Experiments find that Li2S (fluorite, Fm-3m, Z = 4) has a unit cell volume of 187 Å³. Experiment gives Al3P3H9C5N2O12F (P-1, Z = 2, 150 K, diffraction) a unit cell volume of 757 Å³. Experiments find that NaI (cubic, Fm-3m, 8 atoms per cell) has a unit cell volume of 266 Å³. Experiments find that LiVGe2O6 (P21/c, Z = 4, diffraction) has a unit cell volume of 442 Å³. Experiment gives Cs2PdI6 (I4/mmm, 18 atoms per cell, single crystal, single-crystal X-ray diffraction) a unit cell volume of 746 Å³. Experiments find that CuFe2O4 (alloy, Fd-3m, Z = 8) has a unit cell volume of 588 Å³. Experiments find that LiH3C3N3ClO3 (R3m, hexagonal axes, Z = 3, 298 K, diffraction) has a unit cell volume of 486 Å³. Experiment gives Ba2ScUO6 (Fm-3m, 40 atoms per cell, experimental value quoted from Galasso) a unit cell volume of 612 Å³. Experiments find that Lu2Ge2O7 (P43212, 44 atoms per cell) has a unit cell volume of 553 Å³. Experiments find that Au (fcc, Fm-3m, 4 atoms per cell, 298 K) has a unit cell volume of 68 Å³. Experiment gives Sr4LiB3N6 (Im-3m, 28 atoms per cell, diffraction) a unit cell volume of 414 Å³. Experiment gives RuSe2 (Pa-3, 12 atoms per cell, diffraction) a unit cell volume of 209 Å³.